Computed values

crystal	symmetry	case	theory	result	measured
Na2PdC2	P-3m1	-	HSE	calculated bandgap 1.46 eV	smallest direct gap 2.09 eV (powder, diffuse reflectance)
OsSbTe	P2_1/c	-	HSE06 with spin-orbit coupling	HSE06 direct–fundamental gap difference including SOC 0.26 eV; HSE06 energy gap without minus with spin-orbit interaction 0.10 eV	-
RuSe2	Pa-3	at 3 GPa	PET-OMAD-S (machine-learned potential)	Hill shear modulus 105.8 GPa; VRH Young's modulus 260.5 GPa; elastic stiffness c11 339.3 GPa; elastic stiffness c12 71.93 GPa; elastic stiffness c44 90.50 GPa; VRH Poisson's ratio 0.230	-
SnPtS2Se2	P2/m	2D sheet, 2-layer-thick film	PBE+D3(BJ)	cleavage energy 0.44 J/m^2	-
BaB2S4	P4/nbm	-	r²SCAN	calculated direct gap E_g^dir 2.66 eV	-
MgNi3C	Pm-3m	-	GGA-PBE	ΔE_f -0.14 eV/atom	-
PuAsTe	P4/nmm	-	r²SCAN+rVV10	volume 25.6 Å3/atom	-
Cs2RbLuF6	Fm-3m	-	r²SCAN	magnetization M 0.00 μ_B/atom	-
wurtzite InN	P63mc	-	revPBE+D3(BJ)	calculated largest gap near E_F 0.206 eV; calculated energy of the lowest unoccupied state relative to the highest occupied state 0.000 eV	band gap 0.67 eV (wurtzite, 300 K)
rock-salt PbTe	-	-	GGA-PBE	Hill shear modulus 24.29 GPa; VRH Young's modulus 60.28 GPa; elastic stiffness c11 105.2 GPa; elastic stiffness c12 5.58 GPa; elastic stiffness c44 14.34 GPa	shear modulus 22.6 GPa, Young's modulus 54.1 GPa (rock salt, ultrasonic sound velocity), C11 104 GPa (ultrasound velocity), C12 7.7 GPa (single crystal, 298 K, adiabatic), C44 13.43 GPa (rock salt, 300 K)
zinc-blende ZnS	-	-1% (001) biaxial strain	GGA-PBEsol	bulk modulus 83 GPa	unstrained ZnS (zincblende, F-43m): bulk modulus 76.37 GPa
CsAgTe	Pmma	-	G0W0 with spin-orbit coupling	calculated bandgap 2.79 eV	-
IrBe2	P4/nmm	-	r²SCAN	calculated bandgap 0.00 eV	-
BaPtH4	C2/c	-	r²SCAN+rVV10	magnetization M 0.00 μ_B/atom	-
CuBeAlTe3	I-42d	-	r²SCAN	magnetization M 0.00 μ_B/atom	-
Mn2Ir2Al	P4/mmm	-	r²SCAN	calculated density 12.56 g/cm3; formation energy with respect to competing phases 62 meV atom⁻¹; cohesive energy 5.46 eV/atom; electronic density of states at the Fermi level N(E_F) 0.34 per eV per atom	-